First-principles data

Compound & Space group & System & experiment & Theory & Remark & Result \\
\hline
Ta4CuGe & P4/mcc, No. 124 & - & - & r2SCAN meta-GGA & - & ε_2 at 3 eV excluding the intraband (Drude) term 17; ε_2 at 5 eV excluding the intraband (Drude) term 11 \\
Na2VI3F & Immm & - & - & r2SCAN meta-GGA & - & lowest optical-branch frequency at the BZ center (negative for an imaginary mode) -30.95 1/cm \\
CaNiGe & P4/nmm, No. 129 & - & - & r2SCAN meta-GGA & - & Drude plasma frequency 4.14 eV; √⟨v_F²⟩ 4.20 ×10⁵ m/s; resistivity–mean free path product (ρλ) 12.6 ×10⁻¹⁶ Ω m²; minimum plasma energy ħω_p 2.75 eV; Drude plasma energy (maximum over directions) 4.68 eV; best-axis ρλ 9.77 ×10⁻¹⁶ Ω m² \\
CdIn4P4Se & R3m, No. 160 & C_{P}, site 3a at 0 0 0.25, in the growth that favours it most & - & r²SCAN+rVV10 with HSE06 band edges & - & formation energy with the Fermi level at midgap 2.18 eV \\
AsOF & Pna2_1, No. 33 & +2% uniaxial strain along [001] & - & r²SCAN-L & - & theoretical E_g 4.26 eV \\
ZnGaAlSe4 & I-4, No. 82 & electron carriers & - & HSE06 + spin-orbit coupling & - & maximum power factor divided by relaxation time at 300 K with a Seebeck coefficient magnitude of at least 100 μV/K 1.8 ×10¹⁰ W/(m K² s); maximum power factor divided by relaxation time at 600 K with a Seebeck coefficient magnitude of at least 100 μV/K 7.0 ×10¹⁰ W/(m K² s); maximum power factor divided by relaxation time at 900 K with a Seebeck coefficient magnitude of at least 100 μV/K 26 ×10¹⁰ W/(m K² s) \\
SrNiSn2 & Cmcm, No. 63 & - & - & r²SCAN+rVV10, from the optical spectrum & - & intraband plasma energy ħω_p 4.43 eV \\
ZnAl2Te4 & P-42_1m, No. 113 & - & - & HSE06 hybrid DFT & - & total magnetic moment per atom 0.00 Bohr magnetons per atom \\
Cs3Sc(AsO4)2 & P-3m1 & - & - & r²SCAN + spin-orbit coupling & - & r2SCAN+SOC band gap 4.61 eV \\
TiFeSb & Pnma, No. 62 & - & - & r2SCAN meta-GGA & - & electric field gradient (EFG) V_zz at titanium nuclei -1.01 ×10²¹ V/m²; η of the EFG at Ti 0.62; abs(C_Q) for Ti 6.02 MHz; highest ν_NQR(Ti) 1.24 MHz; electric field gradient (EFG) V_zz at iron nuclei 1.33 ×10²¹ V/m²; η of the EFG at Fe 0.11 \\
BaZrF6 & Cmme & interstitial H & - & DD-RSH-CAM & - & (+/-) transition level above the valence band 8.77 eV; (+/-) transition level below the conduction band 3.70 eV \\
C8H4FN3O3 & P-1, No. 2 & - & - & r²SCAN+rVV10 & - & energy above the convex hull 382 meV atom⁻¹; cohesive energy 5.25 eV/atom; density 1.85 g/cc \\
β-quartz SiO2 & - & electron carriers & - & r²SCAN + spin-orbit coupling & - & peak thermoelectric power factor per relaxation time at 300 K 3.1 ×10¹⁰ W/(m K² s); peak thermoelectric power factor per relaxation time at 600 K 8.5 ×10¹⁰ W/(m K² s); peak thermoelectric power factor per relaxation time at 900 K 15 ×10¹⁰ W/(m K² s) \\
Ca2GaGeP & P21/m & - & - & r²SCAN + spin-orbit coupling & The undoped crystal's own electrons and holes change the coefficient by 10 μV/K or more up to 10¹⁹ per cm³ at 300 K, up to 10¹⁹ at 600 K and up to 10²⁰ at 900 K, and the second set's often at heavier doping and lower temperature too. Those values hang on the gap, and on giving electrons and holes the same relaxation time. r2SCAN usually makes a gap too narrow. HSE06 gives these bands a gap of 0.34 eV & undoped Seebeck coefficient along the third-best conducting direction at 600 K 10 uV/K; undoped Seebeck coefficient along the third-best conducting direction at 900 K 19 uV/K \\
CaLaRhAu & Amm2 & - & - & r2SCAN meta-GGA & - & electric field gradient (EFG) V_zz at calcium nuclei 0.27 ×10²¹ V/m²; η of the EFG at Ca 0.62; abs(C_Q) for Ca 0.265 MHz; highest ν_NQR(Ca) 0.055 MHz \\
CsUSe2F & P2_1/m, No. 11 & - & - & r²SCAN+rVV10 shifted to the HSE06 gap & - & RI at 589 nm (vibration direction 12° from a) 1.94; n (λ = 589 nm, E at 28° to c) 2.17; n_b(589 nm) 2.45 \\
HfIn2 & Cmcm, No. 63 & - & - & r2SCAN meta-GGA & - & ε_2 at 0.5 eV excluding the intraband (Drude) term 47; ε_2 at 0.75 eV excluding the intraband (Drude) term 42; ε_2 at 1 eV excluding the intraband (Drude) term 34; ε_2 at 1.25 eV excluding the intraband (Drude) term 27; ε_2 at 1.5 eV excluding the intraband (Drude) term 27; ε_2 at 2 eV excluding the intraband (Drude) term 23 \\
Li2Te & P6_3/mmc, No. 194 & - & - & r2SCAN meta-GGA & - & lowest optical-branch frequency at the BZ center (negative for an imaginary mode) 58.95 1/cm \\
TlTcH2Br8 & C2/m & - & - & r²SCAN+rVV10 & - & maximum local spin magnetic moment μ_spin within a sphere 1.81 Bohr magnetons \\
BaRu2Si2 & I4/mmm, No. 139 & - & - & r2SCAN meta-GGA & - & D(E_F) 0.33 per eV per atom \\
Ca2Pt3AuGe4 & P-4m2 & - & - & r2SCAN meta-GGA & - & ε_2 at 0.5 eV excluding the intraband (Drude) term 73; ε_2 at 0.75 eV excluding the intraband (Drude) term 51; ε_2 at 1 eV excluding the intraband (Drude) term 37; ε_2 at 1.25 eV excluding the intraband (Drude) term 24; ε_2 at 1.5 eV excluding the intraband (Drude) term 20; ε_2 at 2 eV excluding the intraband (Drude) term 12 \\
BaAg2MgV2O8 & P-3, No. 147 & - & - & r2SCAN meta-GGA & - & stiffness coefficient c15 -1.1 GPa \\
TiRhCuGa & F-43m, No. 216 & on the lattice of TiRhCuSn & - & BEEF-vdW & - & lowest optical-branch frequency at the BZ center (negative for an imaginary mode) 63.95 1/cm \\
KI (100)/La3TaO7 (100) interface & - & - & - & r²SCAN+rVV10 with HSE06 band edges & - & hole barrier from KI into La3TaO7 0.100 eV; electron barrier from La3TaO7 into KI -0.116 eV \\
SrLaRh2In4 & Amm2, No. 38 & - & - & r2SCAN meta-GGA & - & D(E_F) 0.42 per eV per atom \\
Fe5Si3 & Pbam, No. 55 & - & Fe5Si3 (P63/mcm): bulk modulus = 172 GPa (Synchrotron XRD to 96 GPa) & r2SCAN meta-GGA & - & bulk modulus B 157 GPa \\
In6PSb5 & C222, No. 21 & +6.75% shear strain between [100] and [010] & - & GAM & - & lowest optical-branch frequency at the BZ center (negative for an imaginary mode) 40.66 1/cm \\
Cs2SrCaCl6 & Fm-3m, No. 225 & - & - & HSE06 hybrid DFT & - & volume 34.5 A^3/atom \\
MgIr2Sn & P4/mmm, No. 123 & - & - & r2SCAN meta-GGA & - & D(E_F) 0.31 per eV per atom \\
LaInGaSn & Pmmm, No. 47 & - & - & r2SCAN meta-GGA & - & abs(C_Q) for In 163 MHz; highest ν_NQR(In) 26.9 MHz; electric field gradient (EFG) V_zz at gallium nuclei 6.95 ×10²¹ V/m²; η of the EFG at Ga 0.46; abs(C_Q) for Ga 28.7 MHz; highest ν_NQR(Ga) 14.9 MHz \\
Ag2InGaTe4 & I-4, No. 82 & - & - & phonons at Γ and the response to a field (r²SCAN+rVV10) & - & total (electronic + ionic) dielectric constant passed to AMSET 12.1; effective phonon energy for polar optical scattering 21 meV \\
BaSr2O3 & P-3m1, No. 164 & Ba_{i} & - & HSE06 hybrid DFT & further charges may be stable & (2+/0) transition level above the valence band 3.93 eV; (2+/0) transition level below the conduction band 0.23 eV \\